At the PBEsol level, Pd6AgAu3Sn2 (Cm) shows a mean atomic volume of 16.2 Å^3/atom.
According to PBEsol, WC-type NbN (P-6m2) has a mean atomic volume of 10.6 Å^3/atom. Experimentally, it has a volume of 10.44 Å³/atom (diffraction).
According to r2SCAN+SOC, BaHfBi2 (R-3m) ((0001) plane strained biaxially by -2%) has a mean atomic volume of 33.3 Å^3/atom.
At the rVV10 level, C18H10Te4 (P-1) (at a pressure of 1.5 GPa) shows a mean atomic volume of 11.9 Å^3/atom.